According to EV93, Be2Zn2STe3 in Pmm2 has a mean electron effective mass of 0.36 electron masses.
At the HSE level, a cubic CdSe(100)/cubic InAs(100) junction, fit 3 shows a valence offset (film less substrate) of -0.58 eV.
At the PET-OMat-S (machine-learned potential) level, Co3PtMn4 in Im-3m shows a lowest optical phonon at the zone centre (negative if imaginary) of 117.0 cm⁻¹.
At the r²SCAN level, Ca3MgZn3 in P2_1/m shows an absorption of a small sphere in water (400 to 700 nm) of 42 μm²/μm³ and an absorption of a small sphere in water (700 to 1350 nm) of 4.5 μm²/μm³.
At the r2SCAN+rVV10 level, KInSe2 in I-42d shows a volume of 31.5 Å³ per atom. In experiments on KInSe2 (C2/c), the volume is 31.17 Å³/atom (diffraction).
According to PET-OMAD-S (machine-learned potential), V4W4Sn in Imm2 has a transverse speed of sound in a polycrystal of 2.387 km/s and an elastic Debye temperature of 323.8 K.
According to r2SCAN+U+rVV10 shifted to the HSE06 gap, CaCo2Mn4O12 in C2 has an onset of direct absorption at 1 per μm of 3.56 eV, a computed onset above band gap of 0.22 eV, an onset of direct absorption at 10 per μm of 3.85 eV, a direct absorption at 589 nm of 0.00 per μm and an efficiency of an ideal solar cell 0.5 μm thick by direct absorption of 1.0 %.
According to r2SCAN+U, SnV3O8 in P1 has a mean on site force constant (Sn) of 391 N/m, a mean on site force constant (V) of 370 N/m and a mean on site force constant (O) of 221 N/m.
At the r²SCAN level, Sc6CSe2 in P2_1/c shows a field gradient Vzz (C) of 0.54 ×10²¹ V/m², a field gradient's asymmetry (C) of 0.65, a field gradient Vzz (Se) of -3.97 ×10²¹ V/m² and a field gradient's asymmetry (Se) of 0.95.
At the r2SCAN+rVV10 level, HgSn3SbP in P21/m shows a nearest neighbours (Sn–P) of 2.63 Å, a nearest neighbours (Sn–Sb) of 3.00 Å and a nearest neighbours (Hg–Sn) of 3.13 Å.
At the r²SCAN level, Sr2AlRuO6 in R-3m shows a computed band gap of 1.20 eV.
At the r2SCAN+U level, Ca2CoO4 in Immm shows an electrons per atom (filled shells, Co 3d) of 6.9, a band centre from the Fermi level (filled shells, Co 3d) of -3.84 eV, an electrons per atom (filled shells, O 2p) of 5.2 and a band centre from the Fermi level (filled shells, O 2p) of -2.15 eV.